DFT (r2SCAN) run on SrSn (Cmcm) finished: volume = 35 Å³ per atom; vs experiment: volume = 34.25 Å³/atom (diffraction)
optB88-vdW run on Hf2CO (R-3m) finished: volume = 12 Å³ per atom
revPBE run on MgCNi3 (Pm-3m), -1.2% biaxial strain in the (001) plane finished: volume = 11 Å³ per atom
PET-OMAD-S (machine-learned potential) run on LaScP2 (P4/mmm) finished: volume = 23 Å³ per atom
DFT (PBEsol) run on In4GaAl2P7 (R3m), at p = 1 GPa finished: volume = 23 Å³ per atom
DFT (r2SCAN) run on Li3Ga4 (P-4m2) finished: volume = 16 Å³ per atom
DFT (PBEsol) run on Bi2O2Se (I4/mmm), +0.75% biaxial strain in the (001) plane finished: volume = 18 Å³ per atom; vs experiment: unstrained Bi2O2Se (I4/mmm): volume = 18.49 Å³/atom (diffraction)
DFT (PBE) run on Sc4SiSb2 (I4/mcm) finished: volume = 23 Å³ per atom
DFT (r2SCAN) run on Rb2LiInF6 (C2/c) finished: volume = 19 Å³ per atom
DFT (r2SCAN) run on GdReH4 (Cmcm) finished: volume = 9 Å³ per atom
rev-vdW-DF2 run on ICl2F (P6122) finished: volume = 27 Å³ per atom
DFT (PBE) run on Li2PbSb2O7 (I4/mmm) finished: volume = 12 Å³ per atom